First-principles data

Compound  Space group  System  Theory  Remark  Result  expt.
orthorhombic V2NbTlO8  Pnma, No. 62  -  r2SCAN  -  formation enthalpy -2.48 eV per atom  -
Heusler GaTiNi2  -  -  HSE06  -  formation enthalpy -0.56 eV per atom  formation enthalpy -170 kJ/mol (298 K, direct reaction calorimetry)
Ca3Si8P14  P21/c  P vacancy, site 4e at 0.16 0.55 0.87  r2SCAN with HSE06 band edges  further charges may be stable  zero-phonon energy for electron capture at a centre of charge +1 0.81 eV; classical electron capture barrier ΔEb (initial charge +1) 0.03 eV  -
cubic IrEuNaH6  F-43m, No. 216  -  r2SCAN + spin-orbit coupling  -  orbital contribution to the Eu magnetic moment with spins oriented along the a axis -0.085 Bohr magnetons  -
triclinic Ba3Ge2B6O16  P-1, No. 2  -  r2SCAN  -  ⟨ε_static⟩ 9.1; average polar optical phonon (POP) energy 53 meV; average phonon energy 66 meV  -
As2O2Se  I4/mmm  -  MACE-MPA-0 (machine-learned potential)  without LO-TO splitting  highest optical phonon frequency at Γ 472 cm^-1  -
monoclinic ordered HfRhSb0.5As0.5  Pm, No. 6  -  HSE06  -  computed bandgap energy 1.34 eV  -
a-S-Ge (45 at.% Ge, balance S)  -  -  r2SCAN+rVV10  a learned potential made the glass  harmonic cV at 100 K 0.276 J/g·K; harmonic cV at 150 K 0.357 J/g·K; harmonic cV at 200 K 0.404 J/g·K; harmonic cV at 250 K 0.432 J/g·K; harmonic cV at 300 K 0.449 J/g·K; harmonic cV at 400 K 0.468 J/g·K  -
Hf2TiRh9  P4/mmm  -  r2SCAN  -  Im ε_inter at ħω = 3 eV 27; Im ε_inter at ħω = 5 eV 11  -
cubic CsPF6  F-43m, No. 216  -  r2SCAN  -  formation enthalpy -3.02 eV per atom  CsPF6 (Fm-3m): formation enthalpy -2379 kJ/mol (298 K)
α-Cu2BaSe2  -  barium vacancy defect (VBa), growth conditions most conducive to defect formation  r2SCAN with HSE06 band edges  -  defect formation energy E^f for a mid-gap Fermi level -0.38 eV  -
monoclinic CaGeSiO5  C2/c, No. 15  substitutional lanthanum impurity at the calcium site (LaCa), growth conditions most conducive to defect formation  r2SCAN with HSE06 band edges  -  defect formation energy E^f for a mid-gap Fermi level 0.15 eV  -
monoclinic ordered CuIn0.5Ga0.5TeSe  C2, No. 5  indium vacancy defect (VIn), growth conditions most conducive to defect formation  r2SCAN+rVV10 with HSE06 band edges  -  defect formation energy E^f for a mid-gap Fermi level 1.49 eV  -
tetragonal InCu2Tm2  P4/mbm, No. 127  -  r2SCAN  -  N_5d(EF) of Tm in states/(eV·Tm atom) 1.09; N_3d(EF) of Cu in states/(eV·Cu atom) 0.092; N_5s(EF) of In in states/(eV·In atom) 0.020; N_5p(EF) of In in states/(eV·In atom) 0.47  -
orthorhombic SnTi2Zn2O7  Cmcm, No. 63  -  r2SCAN  -  effective mass of holes in the b direction 1.7 mₑ; mh* along c 1.9 mₑ; hole effective mass along the a axis 24 mₑ  -
hexagonal RhMnSi  P-62m, No. 189  -  r2SCAN  -  volume-specific absorption cross-section σ_abs/V of a small sphere in H₂O (400–700 nm) 13 μm²/μm³; volume-specific absorption cross-section σ_abs/V of a small sphere in H₂O (700–1350 nm) 4.9 μm²/μm³  -